With DFT-PBE, we obtain for Pa2U2Sb3 in P-4m2 a highest magnetic moment on any atom of 2.71 Bohr magnetons, a μ_0M of 0.00 T, an absolute value of the spin polarization at E_F of 0.0 % and an E(lowest non-FM order) − E(FM) of -21 meV per magnetic atom. With DFT-PBEsol, we obtain for LiRhAl2 in Fm-3m a volume of 13 A^3/atom. In the lab, LiRhAl2 (Fm-3m) shows a volume of 13.35 Å³/atom (diffraction). Calculations on RbTl2SbF6 in P1 with r²SCAN+rVV10 yield a ΔE_f of -2.4 eV per atom. With r²SCAN+U, we obtain for 4H-BaCrO3 in P63/mmc a density ρ of 6.14 g/cm^3, an energy relative to competing phases of 64 meV atom⁻¹ and a N(E_F) of 0.60 per eV per atom.